{"formula": "V2CP MAX phase", "sg": "P63/mmc", "xc": "DFT-PBEsol", "atomic volume [Å3/atom]": 11}
{"formula": "CsRb2I3", "sg": "P-3m1", "xc": "DFT (LDA)", "atomic volume [Å3/atom]": 46}
{"formula": "HfTa2WO10", "sg": "P4", "case": "at 10 GPa", "xc": "PET-OMAD-S+D3(BJ) (machine-learned potential)", "atomic volume [Å3/atom]": 12}
{"formula": "YSc2Pd4Zn", "sg": "R-3m", "xc": "DFT-r2SCAN", "atomic volume [Å3/atom]": 18}
{"formula": "Y2IrPtSi4", "sg": "Amm2", "xc": "DFT-r2SCAN", "atomic volume [Å3/atom]": 18}
{"formula": "Y3Mg3CuZnAl", "sg": "P-6", "xc": "DFT-r2SCAN", "atomic volume [Å3/atom]": 23}
{"formula": "L12 FePd3", "sg": "Pm-3m", "xc": "LAK", "atomic volume [Å3/atom]": 15}
{"formula": "In3Al4As4Sb3", "sg": "R3m", "xc": "SevenNet-0 (machine-learned potential)", "atomic volume [Å3/atom]": 29}
{"formula": "cadmium silicon diphosphide (CdSiP2)", "sg": "I-42d", "case": "+3.6% uniaxial strain along [110]", "xc": "PET-OMat-S (machine-learned potential)", "atomic volume [Å3/atom]": 22}
{"formula": "Fe2CoB2", "sg": "P2/m", "xc": "HSE03", "remark": "doubtful: the cell isn't fully relaxed", "atomic volume [Å3/atom]": 9}
{"formula": "Zn2Al", "sg": "Fm-3m", "xc": "optB88-vdW", "atomic volume [Å3/atom]": 18}
{"formula": "RbCuH2", "sg": "Fd-3m", "xc": "DFT-r2SCAN", "atomic volume [Å3/atom]": 15}
{"formula": "Sc2RuAl", "sg": "P4/mmm", "xc": "DFT-r2SCAN", "atomic volume [Å3/atom]": 18}
{"formula": "dipotassium tetrabromozincate (K2ZnBr4)", "sg": "P21", "expt.": "volume 32.63 Å³/atom (144 K, diffraction)", "xc": "r2SCAN+rVV10", "atomic volume [Å3/atom]": 32}
{"formula": "L12 Pt3In", "case": "+1.6% uniaxial strain along [110]", "expt.": "unstrained Pt3In (Pm-3m): volume 15.86 Å³/atom (diffraction)", "xc": "DFT (LDA)", "atomic volume [Å3/atom]": 16}
{"formula": "CaMg12", "sg": "I4/mmm", "xc": "DFT-r2SCAN", "atomic volume [Å3/atom]": 24}
{"formula": "Tl2Ga2Se3Te", "sg": "R3m", "case": "+2.4% biaxial strain in the (0001) plane", "xc": "PET-OMat-S+D3(BJ) (machine-learned potential)", "atomic volume [Å3/atom]": 30}
{"formula": "Li3Ir2H9", "sg": "P63/mmc", "xc": "DFT-r2SCAN", "atomic volume [Å3/atom]": 9}
{"formula": "C2H7O8PSr", "sg": "P21/c", "expt.": "volume 9.66 Å³/atom (298 K, diffraction)", "xc": "r2SCAN+rVV10", "atomic volume [Å3/atom]": 9}
{"formula": "BaMgIn3", "sg": "I-4m2", "xc": "OFR2", "atomic volume [Å3/atom]": 29}
{"formula": "Y3ScO6", "sg": "R-3", "xc": "MACE-MPA-0 (machine-learned potential)", "atomic volume [Å3/atom]": 14}
{"formula": "In2Ga2Sb3As", "sg": "Pm", "xc": "PET-MAD-S 1.6 (machine-learned potential)", "atomic volume [Å3/atom]": 30}
{"formula": "potassium triborate (KB3O5)", "sg": "P21/c", "xc": "DFT-PBE", "atomic volume [Å3/atom]": 13}
{"formula": "ZnCdS2", "sg": "P4/nmm", "case": "2 + 2 superlattice", "xc": "SevenNet-l3i5 (machine-learned potential)", "atomic volume [Å3/atom]": 19}